Computed values

Crystal, Symmetry, System, Method, Remark, Result, observed
LiGa(110)/HfSiO4(100) stack, -, -, r2SCAN+rVV10, -, d_min (film–substrate) 1.85 Å; interface dipole 0.115 eV, -
Zn12InAl6, "R-3m, no. 166", -, r2SCAN meta-GGA, -, ΔHf 0.1 eV/atom, -
KIrZnH6, P312, -, r2SCAN shifted to the HSE06 gap, -, n(0) 1.92; ion-clamped dielectric constant 3.69; real refractive index (589 nm) 1.97; birefringence Δn at long wavelengths 0.166; double refraction for 589 nm light 0.190; Abbe number 28, -
ZnSe, P42/mnm, -0.75% biaxial strain in the (100) plane, r2SCAN meta-GGA, -, hole conductivity effective mass (directional harmonic mean) 0.371 m_e; E(ε) − E(0) 0.499 meV/atom; mean in-plane stress σ∥ (positive = tensile) -0.373 GPa, "unstrained ZnSe (zincblende, F-43m): hole mass = 0.6 m_e (300 K)"
Pm-3m TbHg(111) on P-3m1 Ni2In3(10-10), -, -, r2SCAN+rVV10, -, ideal work of separation 2.79 J/m2; d_min (film–substrate) 2.71 Å; ΔΦ (TbHg relative to Ni2In3) -1.56 eV, -
TaRhSn(110) surface, "F-43m, no. 216", "TaRhSn-terminated, with TaRhSn beneath, from the bulk band edges", r2SCAN meta-GGA, -, CBM depth below vacuum 3.8 eV, -
CuAmOTe, "P4/nmm, no. 129", -, r2SCAN meta-GGA, -, Vzz(Cu) 0.16 ×10²¹ V/m²; copper electric field gradient (EFG) asymmetry parameter 0.00; unsigned quadrupole coupling constant (QCC) of Cu 0.860 MHz; highest zero-field quadrupole resonance frequency of the Cu nuclei 0.430 MHz; Vzz(O) -0.94 ×10²¹ V/m²; oxygen electric field gradient (EFG) asymmetry parameter 0.00, -
non-crystalline YO (atomic ratio Y:O = 40:60), -, F_i, HSE06 hybrid DFT, this method missed its lab check; a learned potential made the glass; only 3 of 6 sites gave a value, spread (1σ) across sites of the vertical defect level above Ev for charge 0 to -1 0.22 eV, -
SnSe(100) (Pnma)/Bi2Se3(0001) stack, -, -, r2SCAN+rVV10, -, ideal work of separation 0.29 J/m2; d_min (film–substrate) 3.28 Å; interface dipole -0.11 eV, -
C6H8CaN2O8S2, "P-1, no. 2", -, r2SCAN+rVV10 shifted to the HSE06 gap, -, "direct absorption onset at α = 1 μm⁻¹ 3.56 eV; calculated onset–gap separation (E_onset − E_gap) 0.02 eV; direct absorption onset at α = 10 μm⁻¹ 3.64 eV; α at 589 nm (direct transitions only) 0.00 per μm; ideal solar cell efficiency η (thickness L = 0.5 μm, direct absorption) 1.0 %", -
Sr2YSbO6, "Fm-3m, no. 225", -, r2SCAN meta-GGA, -, Vzz(Sr) 0.00 ×10²¹ V/m²; Vzz(Y) 0.00 ×10²¹ V/m²; Vzz(Sb) 0.00 ×10²¹ V/m²; Vzz(O) 5.21 ×10²¹ V/m²; oxygen electric field gradient (EFG) asymmetry parameter 0.00; unsigned quadrupole coupling constant (QCC) of O 3.23 MHz, -
Ba2YAg5S6, "C2/m, no. 12", -, r2SCAN meta-GGA, -, K/μ 2.48; speed of longitudinal sound waves 4.00 km s⁻¹; shear wave velocity 2.05 km s⁻¹; mean acoustic wave velocity 2.29 km s⁻¹; Debye characteristic temperature 239 K; minimum lattice thermal conductivity 0.55 W/(m K), -
spinel zinc thioaluminate, -, Al_i, r2SCAN with HSE06 band edges, -, ε(1+/0) − Ev 2.70 eV; Ec − ε(1+/0) 0.73 eV; ε(0/1−) − Ev 3.06 eV; Ec − ε(0/1−) 0.37 eV, -
Ca4Pt, "Pm-3m, no. 221", -, r2SCAN meta-GGA, -, electron occupation of the 5d subshell per platinum atom 9.6; occupied Pt 5d band center relative to the Fermi level -3.20 eV, -
CrFePd4, P4/mmm, -, r2SCAN meta-GGA, -, electron occupation of the 3d subshell per chromium atom 4.9; occupied Cr 3d band center relative to the Fermi level -2.02 eV; electron occupation of the 3d subshell per iron atom 6.5; occupied Fe 3d band center relative to the Fermi level -3.51 eV; electron occupation of the 4d subshell per palladium atom 9.3; occupied Pd 4d band center relative to the Fermi level -3.06 eV, -
cesium europium bromide, "Pnma, no. 62", -, r2SCAN+rVV10, -, E_VBM − E_VBM(opposite spin) 3.86 eV; spin splitting between the conduction band edges 0.17 eV, -
Fr2KBiF6, "Fm-3m, no. 225", -, r2SCAN shifted to the HSE06 gap+SOC, -, "direct absorption onset at α = 10 μm⁻¹ 5.44 eV; α at 589 nm (direct transitions only) 0.00 per μm; ideal solar cell efficiency η (thickness L = 0.5 μm, direct absorption) 0.0 %", -
Sc3Si(101) surface, "P4_2/n, no. 86", -, r2SCAN meta-GGA, -, E_vac − EF 3.4 eV, -
ScIn6GaN8, "P3m1, no. 156", -, HSE06 hybrid DFT, -, calculated bandgap energy 1.2 eV, -
RuGa3, "P4_2/mnm, no. 136", -, r2SCAN+SOC, "The undoped crystal's own electrons and holes change the coefficient by 10 μV/K or more up to 10¹⁸ per cm³ at 600 K and up to 10¹⁹ at 900 K, and the second set's often at heavier doping and lower temperature too. Those values hang on the gap, and on giving electrons and holes the same relaxation time. HSE06 gives these bands a gap of 0.80 eV", "undoped a-axis Seebeck coefficient at 300 K 441 uV/K; undoped a-axis Seebeck coefficient at 600 K 292 uV/K; undoped a-axis Seebeck coefficient at 900 K 229 uV/K; Sc (undoped, 300 K) 454 uV/K; Sc (undoped, 600 K) 335 uV/K; Sc (undoped, 900 K) 246 uV/K", -
Hf4Sb2AsP, "P-3m1, no. 164", -, r2SCAN meta-GGA, -, ΔHf -1.0 eV/atom, -
In3SbSe2, "Immm, no. 71", at 0.5 GPa, HSE12s, -, calculated bandgap energy 0.0 eV, -
Pd7AuTe2, "I4/mmm, no. 139", -, r2SCAN meta-GGA, -, spectral reflectance R(λ) at 450 nm 55 %; spectral reflectance R(λ) at 550 nm 61 %; spectral reflectance R(λ) at 633 nm 59 %; spectral reflectance R(λ) at 650 nm 59 %, -
Cu2ZnSnSe2S2, "Fmm2, no. 42", conduction-band electrons, r2SCAN+SOC, "The undoped crystal's own electrons and holes change the coefficient by 10 μV/K or more up to 10¹⁹ per cm³ at 600 K and up to 10¹⁹ at 900 K, and the second set's often at heavier doping and lower temperature too. Those values hang on the gap, and on giving electrons and holes the same relaxation time. r2SCAN usually makes a gap too narrow. HSE06 gives these bands a gap of 0.82 eV", (PF/τ)_max (300 K) 3.9 ×10¹⁰ W/(m K² s); (PF/τ)_max (600 K) 13 ×10¹⁰ W/(m K² s); (PF/τ)_max (900 K) 24 ×10¹⁰ W/(m K² s), -
SrCu3O4, "P4/mmm, no. 123", -, HSE06 hybrid DFT, -, calculated lowest direct bandgap 2.99 eV, -
SrTiRh, P4/nmm, -, r2SCAN meta-GGA, -, bulk elastic modulus 28 GPa, -
Y5InN6, "P2/m, no. 10", "+2.4% biaxial strain in the (010) plane, other dimensions held", GW (G0W0 from r2SCAN), -, calculated bandgap energy 1.3 eV, -
TaNb2O5, "P-1, no. 2", -, r2SCAN meta-GGA, -, average volume per atom 13 Å3/atom, -
BaBi6O4(PO4)4, "P-1, no. 2", -, r2SCAN meta-GGA, -, electron occupation of the 3p subshell per phosphorus atom 1.0; VBM-referenced center of mass of the occupied P 3p partial DOS -4.88 eV; electron occupation of the 2p subshell per oxygen atom 5.0; VBM-referenced center of mass of the occupied O 2p partial DOS -2.57 eV, -
NbGe3, "P4/mmm, no. 123", -, r2SCAN meta-GGA, -, average volume per atom 19 Å3/atom, -
LaRu4Sb12, "Im-3, no. 204", -, LAK, -, bulk elastic modulus 89 GPa, bulk modulus = 98 GPa
Ti3SeS5(010) surface, "Pmn2_1, no. 31", -, r2SCAN+rVV10, -, surface IP 6.1 eV, -